First-principles data

r2SCAN meta-GGA gives VCoSi (vanadium cobalt silicide) (space group F-43m, cubic) (at T = 600 K) a median mean free path of heat-carrying phonons of 28 nm, a median group velocity of heat-carrying phonons of 4.0 km s⁻¹ and a median lifetime of the phonons responsible for heat conduction of 6.9 ps.

r2SCAN meta-GGA gives Ca<sub>2</sub>PtSi<sub>2</sub> (calcium platinum silicide) (space group C2/m, monoclinic) a plasma frequency ω<sub>p</sub> of 3.44 eV, a v<sub>F</sub>,rms of 5.28 ×10⁵ m/s, an electrical resistivity times electron MFP of 23.4 ×10⁻¹⁶ Ω m², a lowest plasma frequency ω<sub>p</sub> of 2.08 eV, a largest principal value of ω<sub>p</sub> of 4.49 eV and a ρ<sub>0λ</sub> along the best axis of 14.1 ×10⁻¹⁶ Ω m².

r2SCAN meta-GGA gives RbCaZrF<sub>7</sub> (rubidium calcium zirconium fluoride) (space group Cmcm, orthorhombic) an energy above hull (E<sub>hull</sub>) of 0.0 meV per atom, a cohesive energy per atom of 5.43 eV/atom and a D<sub>calc</sub> of 3.55 g/cm³.

DD-RSH-CAM predicts that CsKS (cesium potassium sulfide) (space group F-43m, cubic) has a calculated minimum direct band gap of 4.553 eV.

r²SCAN+rVV10 predicts that the hexagonal Pt<sub>2</sub>B(0001)/cubic Au(111) interface, fit 2 has a separation work of 3.04 J/m^2, a shortest distance across the interface of 2.66 angstrom and a contact potential difference of 0.188 eV.

r²SCAN+rVV10 with HSE06 band edges predicts that In-site Zn in wurtzite indium monoarsenide (space group P6<sub>3</sub>mc, hexagonal) has an acceptor ionization energy (0/1−) of 0.04 eV and a transition level ε(0/1−) measured down from the CBM of 0.43 eV. When InAs (F-43m) is measured, the defect level above the valence band is 0.01 eV (for Zn, acceptor) and the defect level above the valence band is 25 meV (for Zn, acceptor).

DFT (PBEsol) predicts that the (0 0 1) surface plane of MoSn<sub>2</sub>O<sub>6</sub> (molybdenum tin oxide) (space group P4<sub>2</sub>/mnm, tetragonal) (t<sub>film</sub> = 9.7 Å) has a maximum local spin moment of 0.000 μ_B.

HSE06 hybrid DFT predicts that CuCdAlTe<sub>3</sub> (copper cadmium aluminum telluride) (space group Cc, monoclinic) has a calculated E<sub>g</sub> of 1.74 eV.

DFT (PBEsol) gives Hf4Nb4AlIn (space group Cmmm) a K<sub>0</sub> of 132 GPa.

r²SCAN+rVV10 gives CaDyCuTe<sub>3</sub> (calcium dysprosium copper telluride) (space group P2<sub>1</sub>/m, monoclinic) a formation energy per atom of -1.34 eV/atom.

r²SCAN+U+rVV10 predicts that iron(III) oxyfluoride (space group Pmmn, orthorhombic) has a magnetic moment per atom of 0.00 μB per atom.

r2SCAN meta-GGA gives Ti<sub>2</sub>FeNi<sub>9</sub> intermetallic (space group P4/mmm, tetragonal) an interband ε<sub>2</sub> at 3 eV of 21 and an interband ε<sub>2</sub> at 5 eV of 7.0.

PET-MAD-S 1.6 (machine-learned potential) gives LiCuGa2Se4 (space group I-4) a K<sub>0</sub> of 50 GPa.

r2SCAN meta-GGA predicts that CaSc<sub>2</sub>Ni<sub>9</sub> intermetallic (space group R-3m, rhombohedral) has a mean Bader atomic volume of calcium of 11.9 Å3, a mean Bader atomic volume of scandium of 10.7 Å3 and a mean Bader atomic volume of nickel of 14.0 Å3.

PBE0 predicts that α-BaZn2As2 (space group Pnma) has a calculated E<sub>g</sub> of 1.42 eV. Measurements on BaZn2As2 (tetragonal ThCr2Si2-type (beta), I4/mmm) find a band gap of 0.23 eV (ceramic, four-probe dc conductivity).

r2SCAN meta-GGA predicts that Ba<sub>2</sub>WS<sub>5</sub> (barium tungsten sulfide) (space group P2<sub>1</sub>2<sub>1</sub>2<sub>1</sub>, orthorhombic) has a mean atomic volume of 26.3 Å^3/atom.

r2SCAN meta-GGA gives Ti3Sn (space group I4/mmm) a density of states within about 0.4 eV of the Fermi energy of 1.123 states/eV per atom.

r2SCAN meta-GGA predicts that YbIrGe3 (space group I4mm) has a CIELAB lightness of 78, a color coordinate a* of 4, a CIELAB yellow-blue coordinate b* of 5 and a C*<sub>ab</sub> of 7.

HSE06+D3 gives CClN (space group R3m, rhombohedral) a C<sub>33</sub> of 51.09 GPa, a C<sub>44</sub> of 1.56 GPa and an isotropic Poisson ratio (VRH) of 0.280.

r2SCAN meta-GGA gives Sc3Ir2In (space group P4/mmm) a Fermi-level DOS including spin-orbit effects of 0.32 per eV per atom.

r²SCAN + SOC gives holes in beta1-AlCu<sub>3</sub> (remark: The undoped crystal's own electrons and holes change the coefficient by 10 μV/K or more up to 10²¹ per cm³ at 300 K, up to 10²¹ at 600 K and up to 10²¹ at 900 K, and the second set's often at heavier doping and lower temperature too. Those values hang on the overlap, and on giving electrons and holes the same relaxation time. r2SCAN can close a real gap) a Seebeck coefficient α for a doping density of 1e+18/cm³ at 900 K of 0 uV/K, a Seebeck coefficient α for a doping density of 1e+19/cm³ at 900 K of 0 uV/K, a Seebeck coefficient α for a doping density of 1e+20/cm³ at 900 K of 0 uV/K and a Seebeck coefficient α for a doping density of 1e+21/cm³ at 900 K of 0 uV/K.

HSE06 + SOC predicts that Ba3Si4P6 (space group P21/m) has an undoped electrical conductivity over relaxation time along the best-conducting direction at 600 K of 0.00022 ×10¹⁸ per Ω m s, an undoped electrical conductivity over relaxation time along the best-conducting direction at 900 K of 0.015 ×10¹⁸ per Ω m s, a σ/τ (no doping, second principal direction, T = 600 K) of 7.6e-05 ×10¹⁸ per Ω m s, a σ/τ (no doping, second principal direction, T = 900 K) of 0.0048 ×10¹⁸ per Ω m s, a σ/τ (no doping, third principal direction, T = 600 K) of 6.7e-05 ×10¹⁸ per Ω m s and a σ/τ (no doping, third principal direction, T = 900 K) of 0.0033 ×10¹⁸ per Ω m s.

r2SCAN meta-GGA predicts that CuAs (space group P63/mmc) has a mean atoms-in-molecules (AIM) charge on Cu of 0.22 e and a mean atoms-in-molecules (AIM) charge on As of -0.22 e.

HSE06 hybrid DFT gives C<sub>15</sub>H<sub>14</sub>FNO<sub>4</sub> (space group Pc, monoclinic) a calculated E<sub>g</sub> of 5.11 eV.

r2SCAN meta-GGA gives Ti<sub>5</sub>Mo<sub>3</sub> intermetallic (space group Pmm2, orthorhombic) an ω<sub>p</sub>,mid/ω<sub>p</sub>,max (principal values) of 0.88, a planar-surface α<sub>s</sub> of 37 %, a visible light transmission (VLT) at 200 nm film thickness of 0.00 %, a localised surface plasmon Q factor (−ε<sub>1</sub>/ε<sub>2</sub>) for 555 nm light of 0.05, a reflectivity R(λ = 555 nm) of 56 % and a reflectance difference between polarizations at 555 nm of 5 points.

a model fitted to full electron-phonon transport (PBEsol, on bands fitted to HSE06's, with spin-orbit coupling) gives SnSr<sub>2</sub>Se<sub>2</sub>S<sub>2</sub> (space group Ama2, orthorhombic) a p-type PF_max (averaged over directions, model fitted to full electron-phonon matrix elements) of 3.8 μW/(cm K²) and a highest direction-averaged electron power factor (PF), modelled by a fit to full matrix elements of 2.3 μW/(cm K²).

r²SCAN+rVV10 shifted to the HSE06 gap gives C<sub>10</sub>H<sub>22</sub>N<sub>4</sub>O<sub>8</sub> (space group P1, triclinic) a refractive index n (λ → ∞) of 1.63, an electronic part of the relative permittivity (ε<sub>el</sub>) of 2.65, a 589 nm refractive index of 1.65, a Δn (long-wavelength limit) of 0.239, an optical anisotropy Δn (589 nm) of 0.264 and an Abbe number V<sub>d</sub> of 37.

r2SCAN meta-GGA predicts that Mn<sub>3</sub>CrS<sub>6</sub> (manganese chromium sulfide) (space group R-3, rhombohedral) has a mean Mn on-site force constant of 132 N/m, a mean Cr on-site force constant of 128 N/m and a mean S on-site force constant of 101 N/m.

HSE06 hybrid DFT gives an interstitial H atom adjacent to an interstitial N atom in monoclinic hafnium(IV) oxide (remark: H_i–N_i can rearrange into a lower defect) a transition level ε(4+/3+) measured from the VBM of 0.73 eV, a transition level ε(4+/3+) measured down from the CBM of 4.95 eV, a transition level ε(3+/2+) measured from the VBM of 1.79 eV, a transition level ε(3+/2+) measured down from the CBM of 3.90 eV, a transition level ε(2+/0) measured from the VBM of 2.07 eV and a transition level ε(2+/0) measured down from the CBM of 3.61 eV.

r2SCAN meta-GGA predicts that Rh<sub>3</sub>Zn intermetallic (space group C2/m, monoclinic) has a mean Bader atomic volume of rhodium of 14.6 Å3 and a mean Bader atomic volume of zinc of 10.7 Å3.

HSE06 hybrid DFT gives NaGaS<sub>2</sub> (sodium gallium sulfide) (space group P-3m1, trigonal) a calculated minimum direct band gap of 2.987 eV.

r²SCAN+rVV10 gives BaMg<sub>2</sub>Se<sub>3</sub> (barium magnesium selenide) (space group Cmcm, orthorhombic) a shear elastic modulus of 24 GPa and an elastic modulus of 62 GPa.